Computed values

HSE06 with spin–orbit coupling gives a Ge0.875Sn0.125/Si0.15625Ge0.84375 heterostructure on Ge0.9Sn0.1(001) a conduction-band edge of the second layer above that of the first layer of 0.170 eV, a valence-band edge of the first layer above that of the second layer of 0.148 eV, a computed energy gap of the first layer of 0.280 eV and a computed energy gap of the second layer of 0.598 eV.
r2SCAN+rVV10 gives chalcopyrite In0.5Al0.5As (T/K = 300) a third-order anharmonic force in classically sampled thermal configurations as a percent of the harmonic force of 17, a Γ_4ph as a percentage of Γ_total for heat-carrying phonons of 13 and a percentage contribution of tunneling to thermal conductivity of 1.
r2SCAN gives Y3Mg3IrPtCu [P-6] an unscreened plasma frequency of 3.30 eV, an rms Fermi velocity ⟨v_F²⟩^(1/2) of 3.25 ×10⁵ m/s, a figure of merit ρ_0λ of 17.8 ×10⁻¹⁶ Ω m², a minimum unscreened plasma frequency of 2.60 eV, a plasma frequency along the direction where it is highest of 4.38 eV and a ρλ product along the best axis of 9.82 ×10⁻¹⁶ Ω m².
r2SCAN+rVV10 with HSE06 band edges gives rock-salt NaI (100) contacted by cubic NbC (100) (remark: this method failed a lab check: a barrier's change between two metals on one substrate) an n-type Schottky barrier height of 1.33 eV and a p-type Schottky barrier height of 3.14 eV.
WC gives CsKMgPb [Amm2] a volume of 43.2 Å^3/atom.
Hartree-Fock+SOC gives LuZnPO [R-3m] a computed direct band gap of 7.427 eV.
r2SCAN gives Li2PtGe3 [P63/mmc] a theoretical density of 7.14 g/cm^3, an energy above the lowest-energy combination of other phases of 71 meV/atom, a crystal binding energy relative to isolated atoms of 3.79 eV atom⁻¹ and a DOS(E_F) of 0.17 per eV per atom.
r2SCAN+rVV10 gives K6InS4 [P63mc] a 5s-projected local density of states at the Fermi level per eV per indium atom of 0.14, a 5p-projected local density of states at the Fermi level per eV per indium atom of 0.031 and a 3p-projected local density of states at the Fermi level per eV per sulfur atom of 0.041.
r2SCAN+rVV10 shifted to the HSE06 gap predicts that Cs2LiInBi2 [Ibam] has a refractive index along the a axis at 589 nm of 3.70, a n (E ∥ b, λ = 589 nm) of 3.59 and an index of refraction along c at a wavelength of 589 nm of 4.08.
BEEF-vdW gives K5Sr2O2 [P4/mmm] a computed E_gap of 0.00 eV.
r2SCAN+rVV10 predicts that Rb4SiS4 [P42/nmc] has a nearest-neighbour bond length d(Si–S) of 2.14 Å and a nearest-neighbour bond length d(Rb–S) of 3.31 Å.
r2SCAN gives Mg3Pd2PtZn3 [P-62m] an average QTAIM atomic volume of Mg of 5.7 Å3, an average QTAIM atomic volume of Pd of 22.4 Å3, an average QTAIM atomic volume of Pt of 28.3 Å3 and an average QTAIM atomic volume of Zn of 16.6 Å3.
r2SCAN predicts that FeRuTe4 [P2/m] has an energy above the convex hull of 20 meV/atom, a crystal binding energy relative to isolated atoms of 3.56 eV atom⁻¹, a theoretical density of 8.32 g/cm^3 and a ΔE_f with SOC of -0.215 eV atom⁻¹.
r2SCAN gives the neutral Si vacancy in larnite (Ca2SiO4) (Si-rich growth conditions) a net magnetic moment change Δμ of 0.0 μB.
PBEsol predicts that Mn4N [Pm-3m] (+1.6% uniaxial strain along [111]) (remark: doubtful) has a volume of 10.1 Å^3/atom. In the lab, unstrained Mn4N (Pm-3m) shows a volume of 11.57 Å³/atom (diffraction).
r2SCAN+D3(BJ)+SOC predicts that C3Cl3BrN2S3 [P21/m] has an electron effective mass of 4.10 m0.
r2SCAN+rVV10 gives a cubic Mo3Ge (110)/tetragonal InGaSb2 (112) [zincblende (110)] stack a shortest film–substrate distance of 2.64 Å and an interfacial dipole energy of -0.37 eV.
r2SCAN gives CaCu [Pnma] an interband contribution to ε_2 at 3 eV of 4.6 and an interband contribution to ε_2 at 5 eV of 2.7.
r2SCAN+rVV10 predicts that CuGaSnSe4 [I-4] (T/K = 600) has a lattice component of thermal conductivity (κ_l) of 2.4 W/mK, an isotopically pure lattice thermal conductivity of 2.5 W/mK, a κ_lat (grain size 100 nm) of 1.6 W/mK, a lattice thermal diffusivity (D_lat) of 1.5 mm²/s, a volumetric heat capacity at constant volume of 1.67 MJ/(m³ K) and a specific-heat-weighted anharmonic phonon linewidth in percent of frequency of 3.4.
HSE06+D3(BJ) gives P [P2/m] (-0.5% uniaxial strain along [010]) a lowest q = 0 optical phonon frequency ν_opt (minus sign if imaginary) of 149.4 cm⁻¹.
r2SCAN+rVV10 gives the tetragonal CuGaSe2 (110)/tetragonal ZnGeAs2 (110) heterointerface (remark: not checked against measurements) a valence-band edge of the film above that of the substrate of -0.07 eV and a conduction-band edge of the film above that of the substrate of -0.09 eV.
PBEsol predicts that LaPdIn5 [P4/mmm] has a heat of formation of -0.50 eV atom⁻¹.
r2SCAN gives Nb6MnCu [I4/mmm] (remark: With all its spins parallel, the crystal lies 39 meV per spin above this order in r2SCAN, which is far more than in the model. So its spins don't follow the model, and none of these values can be relied on) an average manganese spin moment with its induced spin polarisation included of 2.35 μB.
TPSS gives CGe2Pb4Si [I-42m] (remark: doubtful: it includes the strain energy of another functional's geometry) a mixing energy relative to CGe2Si5 and CGe2Pb5 in the I-42m structure of 170.3 meV/atom.
HSE06 predicts that K4U3NpO12 [Im-3m] has a highest Np on-site moment magnitude within atom-centered spheres of 1.83 μB and a highest U on-site moment magnitude within atom-centered spheres of 0.89 μB.
r2SCAN with HSE06 band edges predicts that F on O's site in ZrGeO4 [I41/a] (in the growth that favours it most) has a formation energy ΔE_f with the Fermi level at the center of the bandgap of 0.25 eV.
PBEsol gives Ti6RuSi11 [P1] (close dopant pair) (remark: doubtful) a pairwise interaction energy ΔE_int (positive = repulsive) of -0.401 eV.
HSE06 gives the neutral S vacancy (next to 3 Zr) in Zr3NbS8 [R-3m] (24-atom supercell) a N(E) within ~0.4 eV of E_F of 0.405 states/eV per atom.
r2SCAN gives SrCaSn [Pnma] an electron effective mass of 0.26 m0.
r2SCAN+U predicts that Fe4OF6 [P-1] has an average Bader charge of Fe of 1.56 e, an average Bader charge of O of -1.36 e and an average Bader charge of F of -0.82 e.
r2SCAN with spin–orbit coupling predicts that positive charge carriers (holes) in Li2C2O4 [P21/c] has a 900 K Seebeck coefficient when doped to 1e+18 carriers per cubic centimeter of 871 μV K⁻¹, a 900 K Seebeck coefficient when doped to 1e+19 carriers per cubic centimeter of 672 μV K⁻¹, a 900 K Seebeck coefficient when doped to 1e+20 carriers per cubic centimeter of 474 μV K⁻¹ and a 900 K Seebeck coefficient when doped to 1e+21 carriers per cubic centimeter of 274 μV K⁻¹.
TPSS predicts that Sr3Ru2Se7 [I4/mmm] (remark: doubtful: it includes the strain energy of another functional's geometry) has a heat of formation of -0.94 eV atom⁻¹.